Simulation summary

r²SCAN predicts that SrCrCoPdP3 (P2_1/m) has a V/N of 17 Å^3/atom.

r2SCAN shifted to the HSE06 gap gives Ho(OH)S (P2_1/m) a refractive index at 589 nm normal to the ab plane of 2.10, a refractive index n along [010] at λ = 589 nm of 2.14 and a refractive index along the a axis at 589 nm of 2.32.

r2SCAN shifted to the HSE06 gap gives Li4ZrF8 (Pnma) a threshold energy for direct absorption of 1 per micrometer of 8.76 eV, a theoretical absorption threshold measured from the band-gap energy of 0.24 eV, a threshold energy for direct absorption of 10 per micrometer of 9.12 eV, an α_dir(589 nm) of 0.00 per μm and an ideal solar conversion efficiency of a 0.5 micron thick PV cell without phonon-assisted absorption of 0.0 %.

r²SCAN gives orthorhombic perovskite SmRhO3 (at 600 K) a κph ∥ a of 4.2 W/(m·K), a b-axis lattice thermal conductivity of 3.3 W/(m·K) and a c-axis phonon thermal conductivity kph of 3.3 W/(m·K).

Measurements on Sr2GeSe4 (Ama2) find a volume of 28.70 Å³/atom (diffraction). r2SCAN+rVV10 predicts that Sr2GeSe4 (P2_1/m) has a V/N of 28 Å^3/atom.

r2SCAN+rVV10 gives the 121Sb Mössbauer spectrum of BaSbTe2F (P4/nmm) a Sb Mössbauer isomer shift with respect to InSb of -5.10 mm/s, an eQV_zz(Sb) of 4.02 mm/s, an EFG tensor eigenvalue Vzz for Sb of -9.18 ×10²¹ V/m² and an antimony electric field gradient (EFG) asymmetry parameter of 0.00.

the study of adsorption in HSE06 (starting from r2SCAN+rVV10's structures) gives the MgCd2Te3(010) surface (Cc) an energy of oxygen adsorption with the Heyd–Scuseria–Ernzerhof (HSE06) functional of 1.65 eV, an energy of sulfur adsorption with the Heyd–Scuseria–Ernzerhof (HSE06) functional of 0.51 eV and a HSE06 adsorption energy difference ΔE_O* − ΔE_S* of 1.14 eV.

HSE06+D3(BJ) gives WHf3S8 (P-6m2) a lowest optical-branch frequency at the BZ center (negative for an imaginary mode) of 16.36 1/cm.

r²SCAN predicts that the 193Ir Mössbauer parameters of BaIrIn (C2/m) has an iridium isomer shift referenced to metallic iridium of 1.06 mm/s.

r²SCAN predicts that NbNi2Pt2 (C2/c) has an absolute value of the nuclear quadrupole coupling constant of nickel of 9.89 MHz and a highest nuclear quadrupole resonance frequency of nickel of 5.00 MHz.

r2SCAN+rVV10 gives In7Te10 (R32) a lowest optical phonon frequency at Γ of 24 1/cm, a max. Gamma-point phonon frequency (incl. LO/TO splitting) of 198 1/cm and a highest principal value of the static permittivity tensor ε(0) of 13.8.

HSE06 with r2SCAN's spin-orbit shift predicts that InOBr on WSSe has a theoretical Eg(WSSe) of 1.90 eV and a theoretical Eg(InOBr) of 3.65 eV.

r²SCAN predicts that Rh5Cd (P4/mmm) (+1.2% uniaxial strain along [110]) has a lowest optical-branch frequency at the BZ center (negative for an imaginary mode) of 79.68 1/cm.

GGA-PBEsol predicts that KTlBa2Br6 (R3) has an enthalpy of formation of -1.9 eV atom⁻¹.

r2SCAN with spin–orbit coupling gives holes in Ca2ZrTiGe2O10 (P-1) a Seebeck coefficient S at T = 600 K and doping concentration 1e+18 cm⁻³ of 772 μV K⁻¹, a Seebeck coefficient S at T = 600 K and doping concentration 1e+19 cm⁻³ of 574 μV K⁻¹, a Seebeck coefficient S at T = 600 K and doping concentration 1e+20 cm⁻³ of 376 μV K⁻¹ and a Seebeck coefficient S at T = 600 K and doping concentration 1e+21 cm⁻³ of 190 μV K⁻¹.

r2SCAN+rVV10 predicts that P63/mcm Sc5Ge3(0001) on P63/mmc Ta3AlC2(0001) has a work of separation W_sep of 3.76 J/m2, a shortest distance across the interface of 2.67 Å and a Φ(Sc5Ge3) − Φ(Ta3AlC2) of -0.84 eV.